First-principles data

[hybrid DFT (HSE06)] Sr2B5O9(OH)·H2O (space group P1, No. 1): high-frequency relative permittivity = 2.57, refraction index = 1.60, refractive index anisotropy (Δn) = 0.033, electronic zero-frequency reflectivity R(0) = 0.054, αel = 17.2 Å³ per formula unit
[hybrid DFT (HSE06)] BaTi2O5 (space group C2): high-frequency relative permittivity = 4.47, minimum optical phonon frequency at q = 0 = 69 cm^-1, highest zone-centre vibrational frequency including the LO shift = 918 cm^-1
[r2SCAN+U and HSE06] Ba2CaCuCr2F14 (space group C2/c, No. 15): high-frequency relative permittivity = 2.38, ionic dielectric constant ε_ion = 6.07, refraction index = 1.54, refractive index anisotropy (Δn) = 0.009, electronic zero-frequency reflectivity R(0) = 0.046, αel = 20.4 Å³ per formula unit
[hybrid DFT (HSE06)] SrAg2SnSeS3 (space group P1, No. 1): high-frequency relative permittivity = 6.21, refraction index = 2.49, refractive index anisotropy (Δn) = 0.273, electronic zero-frequency reflectivity R(0) = 0.183, αel = 29.3 Å³ per formula unit
[hybrid DFT (HSE06)] Ag2HgGeTe2S2 (space group Fmm2): high-frequency relative permittivity = 8.75, refraction index = 2.96, refractive index anisotropy (Δn) = 0.409, electronic zero-frequency reflectivity R(0) = 0.245, αel = 37.3 Å³ per formula unit
[hybrid DFT (HSE06)] LiGaSi2O6 clinopyroxene (space group C2/c, No. 15): high-frequency relative permittivity = 2.86, refraction index = 1.69, refractive index anisotropy (Δn) = 0.013, electronic zero-frequency reflectivity R(0) = 0.066, αel = 9.27 Å³ per formula unit
[DFT (r2SCAN)] BeZnSi2P4 (space group I-4): high-frequency relative permittivity = 9.13, ionic dielectric constant ε_ion = 1.44, refraction index = 3.02, refractive index anisotropy (Δn) = 0.030, electronic zero-frequency reflectivity R(0) = 0.253, αel = 24.8 Å³ per formula unit
[hybrid DFT (HSE06)] Ca5TiN4F2 (space group Amm2, No. 38): high-frequency relative permittivity = 4.25, refraction index = 2.06, refractive index anisotropy (Δn) = 0.083, electronic zero-frequency reflectivity R(0) = 0.120, αel = 23.2 Å³ per formula unit
[hybrid DFT (HSE06)] h-BN (space group P63/mmc): high-frequency relative permittivity = 3.77, refraction index = 1.94, refractive index anisotropy (Δn) = 0.460, electronic zero-frequency reflectivity R(0) = 0.103, αel = 2.03 Å³ per formula unit [measured: electronic permittivity 4.95 (hexagonal, in the basal plane, 298 K, pyrolytic, infrared reflectance), refractive index 1.952 (3-coordinated, at 589 nm, mean over crystal directions), size of the birefringence 0.9 (hexagonal layered (hBN), single crystal, at 250 nm, optically negative, imaging spectroscopic ellipsometry)]
[DFT (r2SCAN)] CaAlO(BO3) (space group C2/c): high-frequency relative permittivity = 2.55, minimum optical phonon frequency at q = 0 = 82 cm^-1, highest zone-centre vibrational frequency including the LO shift = 1392 cm^-1
[DFT (r2SCAN)] Si5O(PO4)6 (space group R-3): high-frequency relative permittivity = 2.43, ionic dielectric constant ε_ion = 2.81, refraction index = 1.56, refractive index anisotropy (Δn) = 0.026, electronic zero-frequency reflectivity R(0) = 0.048, αel = 33.3 Å³ per formula unit
[r2SCAN+U+rVV10 and HSE06] CsMnBr3 (space group P6_3/mmc, No. 194): high-frequency relative permittivity = 3.25, ionic dielectric constant ε_ion = 4.14, refraction index = 1.80, refractive index anisotropy (Δn) = 0.050, electronic zero-frequency reflectivity R(0) = 0.082, αel = 16.3 Å³ per formula unit
[r2SCAN and r2SCAN+rVV10] AgCSO3F3 (space group R-3): high-frequency relative permittivity = 2.43, ionic dielectric constant ε_ion = 2.03, refraction index = 1.56, refractive index anisotropy (Δn) = 0.048, electronic zero-frequency reflectivity R(0) = 0.048, αel = 9.57 Å³ per formula unit
[DFT (r2SCAN)] orthorhombic SrPbO3 (space group Pnma): high-frequency relative permittivity = 5.75, minimum optical phonon frequency at q = 0 = 67 cm^-1, highest zone-centre vibrational frequency including the LO shift = 593 cm^-1
[hybrid DFT (HSE06)] La3AgSiS7 (space group P6_3, No. 173): high-frequency relative permittivity = 6.14, refraction index = 2.48, refractive index anisotropy (Δn) = 0.012, electronic zero-frequency reflectivity R(0) = 0.181, αel = 41.8 Å³ per formula unit
[hybrid DFT (HSE06)] Ho2CuGe4O12 (space group P-1, No. 2): high-frequency relative permittivity = 3.23, refraction index = 1.80, refractive index anisotropy (Δn) = 0.070, electronic zero-frequency reflectivity R(0) = 0.081, αel = 25.3 Å³ per formula unit
[r2SCANh] Ba4Ti11O26 (space group P1, No. 1): high-frequency relative permittivity = 4.61, minimum optical phonon frequency at q = 0 = 61 cm^-1, highest zone-centre vibrational frequency including the LO shift = 942 cm^-1
[r2SCAN and r2SCAN+rVV10] Ba2Ca2BiAsO (space group I4mm): high-frequency relative permittivity = 8.24, ionic dielectric constant ε_ion = 12.3, refraction index = 2.87, refractive index anisotropy (Δn) = 0.308, electronic zero-frequency reflectivity R(0) = 0.234, αel = 34.1 Å³ per formula unit
[r2SCAN and r2SCAN+rVV10] P (space group Pm, No. 6): high-frequency relative permittivity = 7.81, ionic dielectric constant ε_ion = 0.11, refraction index = 2.79, refractive index anisotropy (Δn) = 1.252, electronic zero-frequency reflectivity R(0) = 0.224, αel = 4.09 Å³ per formula unit [measured: P (black phosphorus, Cmce): size of the birefringence 0.245 (at 520 nm); P (white (yellow), I-43m): refractive index 2.144]
[r2SCAN+U and HSE06] Mg2FeTeO6 (space group P1, No. 1): high-frequency relative permittivity = 3.60, ionic dielectric constant ε_ion = 6.79, refraction index = 1.90, refractive index anisotropy (Δn) = 0.028, electronic zero-frequency reflectivity R(0) = 0.096, αel = 12.0 Å³ per formula unit
[DFT (r2SCAN)] Ba4SrSn5O15 (space group P4/mmm, No. 123): high-frequency relative permittivity = 4.25, ionic dielectric constant ε_ion = 18.1, refraction index = 2.06, refractive index anisotropy (Δn) = 0.001, electronic zero-frequency reflectivity R(0) = 0.120, αel = 43.3 Å³ per formula unit
[r2SCAN and r2SCAN+rVV10] MgZnSe2 (space group P-4m2, No. 115): high-frequency relative permittivity = 5.22, ionic dielectric constant ε_ion = 2.74, refraction index = 2.28, refractive index anisotropy (Δn) = 0.031, electronic zero-frequency reflectivity R(0) = 0.153, αel = 13.5 Å³ per formula unit
[r2SCAN and r2SCAN+rVV10] YSbSe3 (space group P2_1/m, No. 11): high-frequency relative permittivity = 8.58, ionic dielectric constant ε_ion = 9.89, refraction index = 2.93, refractive index anisotropy (Δn) = 0.610, electronic zero-frequency reflectivity R(0) = 0.241, αel = 24.3 Å³ per formula unit
[r2SCAN+U and HSE06] Na4CoAuO5 (space group Cmcm, No. 63) (remark: has imaginary modes): high-frequency relative permittivity = 3.45, refraction index = 1.86, refractive index anisotropy (Δn) = 0.236, electronic zero-frequency reflectivity R(0) = 0.090, αel = 15.3 Å³ per formula unit, highest LO frequency of the IR-active modes = 769 cm^-1
[DFT (r2SCAN)] Ta9VO25 (space group I-4): high-frequency relative permittivity = 4.73, minimum optical phonon frequency at q = 0 = 28 cm^-1, highest zone-centre vibrational frequency including the LO shift = 1030 cm^-1, average frequency of the IR-active modes = 51 cm^-1
[hybrid DFT (HSE06)] InGa2Te3 (space group C2/m, No. 12): high-frequency relative permittivity = 8.46, refraction index = 2.91, refractive index anisotropy (Δn) = 0.311, electronic zero-frequency reflectivity R(0) = 0.238, αel = 32.9 Å³ per formula unit
[hybrid DFT (HSE06)] La2ZrO5 (space group Pnma): high-frequency relative permittivity = 3.98, refraction index = 2.00, refractive index anisotropy (Δn) = 0.021, electronic zero-frequency reflectivity R(0) = 0.110, αel = 14.9 Å³ per formula unit
[r2SCAN+U and HSE06] Ba2Co(SeO3)2Cl2 (space group Pnnm, No. 58): high-frequency relative permittivity = 3.28, ionic dielectric constant ε_ion = 6.19, refraction index = 1.81, refractive index anisotropy (Δn) = 0.078, electronic zero-frequency reflectivity R(0) = 0.083, αel = 23.9 Å³ per formula unit
[DFT (r2SCAN)] Hf2ZrGeO8 (space group I-42m, No. 121): high-frequency relative permittivity = 4.61, minimum optical vibrational frequency = 88 cm^-1, highest zone-centre vibrational frequency including the LO shift = 795 cm^-1
[hybrid DFT (HSE06)] cubic inverse perovskite Ca3GeO: high-frequency relative permittivity = 12.8, refraction index = 3.58, refractive index anisotropy (Δn) = 0.000, electronic zero-frequency reflectivity R(0) = 0.317, αel = 19.8 Å³ per formula unit
[hybrid DFT (HSE06)] Co2TeO3 (space group C2/c, No. 15): high-frequency relative permittivity = 6.73, refraction index = 2.59, refractive index anisotropy (Δn) = 0.615, electronic zero-frequency reflectivity R(0) = 0.197, αel = 13.2 Å³ per formula unit
[hybrid DFT (HSE06)] CaZr4O9 (space group C2/m, No. 12): high-frequency relative permittivity = 4.23, refraction index = 2.06, refractive index anisotropy (Δn) = 0.102, electronic zero-frequency reflectivity R(0) = 0.119, αel = 21.5 Å³ per formula unit